Sn2CaF6 (#2), O_F, Wyckoff position 2i (0.41, 0.94, 0.11) by r2SCAN+rVV10 with HSE06 band edges → ZPL position for electron capture by a center of charge 0 3.24 eV, E_rel (e⁻ capture at q = 0) 1.32 eV, mean phonon energy Eph for capture of an electron by the 0 charge state 47 meV, HR factor S, lower limit (e⁻ capture, charge state 0) 28.0, classical barrier for nonradiative electron capture in the 0 charge state 0.70 eV, emission maximum assuming radiative electron capture by a center of charge 0 1.92 eV
Co2YLaSi2 (#99) by r2SCAN meta-GGA → La 5d PDOS at EF (states/eV/La atom) 0.45, La 4f PDOS at EF (states/eV/La atom) 0.040, Y 4d PDOS at EF (states/eV/Y atom) 0.41, Co 3d PDOS at EF (states/eV/Co atom) 0.34, Si 3p PDOS at EF (states/eV/Si atom) 0.21
Ca2Al2Sn2O9 (Pbcn), Al vacancy by r2SCAN with HSE06 band edges (remark: further charges may be stable) → emission linewidth at 300 K for hole capture by the -2 charge state 0.55 eV
Cu2HgSiTe2S2 (C2), holes by r2SCAN+SOC (remark: The undoped crystal's own electrons and holes change the coefficient by 10 μV/K or more up to 10¹⁸ per cm³ at 600 K and up to 10¹⁹ at 900 K, and the second set's often at heavier doping and lower temperature too. Those values, of which some even have their sign reversed, hang on the gap, and on giving electrons and holes the same relaxation time. r2SCAN usually makes a gap too narrow. HSE06 gives these bands a gap of 0.96 eV) → thermoelectric power at 900 K and a carrier density of 1e+18 cm⁻³ -125 μV K⁻¹, thermoelectric power at 900 K and a carrier density of 1e+19 cm⁻³ 193 μV K⁻¹, thermoelectric power at 900 K and a carrier density of 1e+20 cm⁻³ 284 μV K⁻¹, thermoelectric power at 900 K and a carrier density of 1e+21 cm⁻³ 148 μV K⁻¹
Cd2HgSrF8 (#47) by r2SCAN meta-GGA → formation energy from the elements -2.70 eV atom⁻¹
Rh3EuGe7 (#167) by r2SCAN meta-GGA → Eu-site Vzz 2.89 ×10²¹ V/m², asymmetry parameter of the electric field gradient at Eu 0.00, magnitude of the Eu quadrupole coupling constant 63.1 MHz, frequency of the uppermost Eu NQR line 18.9 MHz, Rh-site Vzz -4.06 ×10²¹ V/m², asymmetry parameter of the electric field gradient at Rh 0.64
AlGaB2As4 (#38) by TASK → average electron effective mass 0.22 m_0
AcAl2AmO6 (P42/ncm) by r2SCAN meta-GGA → modulus of the Am atomic spin moment with SO coupling 5.43 Bohr magnetons, total spin magnetic moment with spin-orbit coupling 5.84 μB per formula unit
SnPb2Cs3Cl9 (#164) by HSE06 hybrid DFT → calculated bandgap energy 2.09 eV
Lu2Ir5InB2 (Cmmm) by r2SCAN meta-GGA → compression modulus 203 GPa
Na2NiZnO4 (P2/m), -1.2% uniaxial strain along [100] by DFT (PBEsol) → softest optical mode frequency at q = 0 (negative if unstable) 141.7 1/cm
BaMg2Ag2In2 (R-3m) by r2SCAN meta-GGA → Ba-site Vzz -0.46 ×10²¹ V/m², asymmetry parameter of the electric field gradient at Ba 0.00, magnitude of the Ba quadrupole coupling constant 2.62 MHz, frequency of the uppermost Ba NQR line 1.31 MHz, Mg-site Vzz 0.46 ×10²¹ V/m², asymmetry parameter of the electric field gradient at Mg 0.00
Al2BeSiN4 (#7) by derived from diffusion Monte Carlo on cohesion (with LDA's fixed nodes) and from the RPA on formation and cohesion (on r2SCAN's orbitals) → RPA underestimate of E_coh 0.23 eV atom⁻¹
CuY2Si3 (#191) by r2SCAN meta-GGA → average atomic basin volume of yttrium from Bader analysis 15.7 Å^3, average atomic basin volume of copper from Bader analysis 18.0 Å^3, average atomic basin volume of silicon from Bader analysis 20.9 Å^3
SnNb2O6 (tin niobate) (#15) by HSE06 hybrid DFT → calculated bandgap energy 2.50 eV [measured: band gap 2.4 eV]
CuMgYP2 (#156) by r2SCAN meta-GGA → rms atomic displacement of yttrium per Cartesian direction at 298 K 0.078 Å, rms atomic displacement of magnesium per Cartesian direction at 298 K 0.093 Å, rms atomic displacement of copper per Cartesian direction at 298 K 0.126 Å, rms atomic displacement of phosphorus per Cartesian direction at 298 K 0.081 Å
CaRbCsH4 (#107) by r2SCAN meta-GGA → average atomic basin volume of cesium from Bader analysis 39.8 Å^3, average atomic basin volume of rubidium from Bader analysis 31.2 Å^3, average atomic basin volume of calcium from Bader analysis 14.4 Å^3, average atomic basin volume of hydrogen from Bader analysis 17.4 Å^3
Ga2Pt2CoMnTi2 (#115) by r2SCAN meta-GGA → ρ × λ (worst axis) 18.0 ×10⁻¹⁶ Ω m², spin polarisation of the current 10 %
BaAl2Se2S2 (Cccm), at 300 K by r2SCAN+rVV10 → phononic part of the thermal conductivity for heat flow along the crystallographic a axis 4.0 W/(m K), LTC along the b-axis 2.4 W/(m K), c-axis phonon thermal conductivity kph 1.8 W/(m K)
Zn2MgPbSe2Te2 (#8) by DFT (PBEsol) → harmonic average of the effective mass of holes over crystal directions 0.643 m_0, Voigt–Reuss–Hill shear modulus 17.21 GPa, polycrystalline Young's modulus (Hill) 45.99 GPa, VRH Poisson's ratio 0.337, polycrystalline longitudinal elastic wave velocity vl 3.389 km s⁻¹
Pt4Pd5V (#12) by r2SCAN meta-GGA → V-site Vzz 3.51 ×10²¹ V/m², asymmetry parameter of the electric field gradient at V 0.29, magnitude of the V quadrupole coupling constant 4.42 MHz, frequency of the uppermost V NQR line 0.938 MHz
Pd(NO3)2 (palladium nitrate) (#14) by r2SCAN+SOC → electrical conductivity per relaxation time σ/τ of the undoped material in its most conductive direction at 900 K 0.00031 ×10¹⁸ per Ω m s, intrinsic conductivity per relaxation time σ/τ at 900 K along the second most conductive axis 0.00018 ×10¹⁸ per Ω m s, undoped σ/τ along the least conducting axis at 900 K 2.6e-05 ×10¹⁸ per Ω m s
LiCu2InTiSe4 (P-42m) by DFT (PBEsol) (remark: doubtful) → harmonic average of the effective mass of holes over crystal directions 1.696 m_0
Np3K4RbO12 (#139) by r2SCAN+U → volume 16.9 A^3/atom
SnAl3Ta2 (#69) by rVV10 → volume 22.3 A^3/atom
Gd2O3 (110) [Ia-3]/ZnSiAs2 (110) [I-42d] interface by r2SCAN+rVV10 → work of separation 1.68 J/m2, smallest cross-interface atomic separation 1.66 Å, interface dipole Δ -2.93 eV
ordered ZnSe0.125Te0.875 (#115) by PET-OMat-S (machine-learned potential) → softest optical mode frequency at q = 0 (negative if unstable) 42.96 1/cm, lattice thermal conductivity (κxx + κyy + κzz)/3 at 300 K 8.652 W/(m K), κL (⊥ c, 300 K) 8.504 W/(m K), c-axis κ_lat at 300 K 8.948 W/(m K), directionally averaged lattice thermal conductivity at 300 K without isotope scattering 8.884 W/(m K)
InTa7 (#65) by HSE06 hybrid DFT → DOS within ~0.4 eV of EF 0.642 states/eV per atom, Voigt–Reuss–Hill shear modulus 72.23 GPa, polycrystalline Young's modulus (Hill) 191.6 GPa, VRH Poisson's ratio 0.326
ordered Cd0.5Zn0.5Se (#8), Se_i by r2SCAN+rVV10 with HSE06 band edges → ZPL position for electron capture by a center of charge +1 1.54 eV, E_rel (e⁻ capture at q = +1) 0.25 eV, mean phonon energy Eph for capture of an electron by the +1 charge state 23 meV, HR factor S, lower limit (e⁻ capture, charge state +1) 11.0, classical barrier for nonradiative electron capture in the +1 charge state 1.65 eV, emission maximum assuming radiative electron capture by a center of charge +1 1.29 eV
anticotunnite magnesium silicide, +0.8% strain applied along the [001] axis by vdW-DF-C09 → DOS within ~0.4 eV of EF 0.224 states/eV per atom
Rh2PdNa2Se6 (#12) by HSE06 hybrid DFT → calculated smallest direct gap 1.33 eV, calculated Eg (with SOC) 1.06 eV
chalcopyrite magnesium germanium arsenide, temperature: 300 by DFT (PBEsol) → maximum directional κ_lat at T = 300 K from the phonon BTE with PBEsol force constants 9.51 W/(m K), κl,avg (300 K, isotopically pure, BTE, PBEsol) 9.13 W/(m K), four-phonon scattering fraction for heat-carrying phonons at 300 K (BTE, PBEsol) 12.4 %, MFP above which phonons contribute half of κL at 300 K from the Boltzmann transport equation with PBEsol 116.9 nm, κ_lat (a axis, 300 K, PBEsol BTE) 8.74 W/(m K), b-axis lattice thermal conductivity κ_lat at 300 K (PBEsol, phonon BTE) 8.74 W/(m K)